Computed values

Calculations on CaLaPS in R3m with r²SCAN+rVV10 yield a conduction-band density-of-states effective mass of 1.0 mₑ, a 300 K effective density of conduction-band states N_C of 2.5e+19 per cm³, a CB1–CB2 separation of 2.07 eV, a hole effective mass m_p* of 1.1 mₑ, a density-of-states mass m_d* for holes of 1.6 mₑ and a hole effective density of states (Nv) at 300 K of 5e+19 per cm³.
With HSE03, we obtain for Cd5S4Se in I4/m (-1% uniaxial strain parallel to [001]) a theoretical VBM–CBM gap of 0.75 eV.
Calculations on Ca2BiSbO6 in R3 with r²SCAN yield a piezoelectric stress coefficient e_33 maximized over crystal orientation of 2.36 C/m2, a maximum longitudinal piezoelectric coefficient d_33* of 25.2 pC/N, a highest shear-mode piezoelectric charge coefficient of 23.8 pC/N, a magnitude of d_h of 13.6 pC/N, a largest longitudinal open-circuit electric field per unit uniaxial stress of 104 mV m/N and a maximum thickness-mode electromechanical coupling coefficient k_t² of 18.4 %.
Calculations on NbSi2 in Cmcm with r²SCAN+SOC yield a cell volume per atom of 15.0 Å3/atom. In experiments on NbSi2 (P6222), the volume is 14.60 Å³/atom (diffraction).
Calculations on Hf5Ti2B2 in C2/m with r²SCAN yield a ΔH_f of -0.29 eV per atom.
With HSE, we obtain for Ca2RuNbO7 in Ima2 a theoretical VBM–CBM gap of 2.33 eV.
With r²SCAN-L, we obtain for Hf2Ti2IrCu in P4/mmm a density of states N(E) averaged over approximately E_F ± 0.2 eV of 0.466 states/eV per atom.
With r²SCAN+rVV10, we obtain for Tl4PdP2S8 in P-1 a cell volume per atom of 24.7 Å3/atom.
Calculations on Sc2VCo2 in C2/c with r²SCAN yield a nearest-neighbour V–Co distance of 2.31 Å and a nearest-neighbour Sc–Co distance of 2.74 Å.
With r²SCAN, we obtain for PdZnIn in I4/mmm a reflectance dip wavelength of 460 nm and a dip reflectance of 46 %.
Calculations on Ti4SnS8 in R-3m with r²SCAN yield a density of states at the Fermi level of 0.47 per eV per atom.
Calculations on ScTcC2 in R3m with r²SCAN yield a magnetization M of 0.00 Bohr magnetons per atom.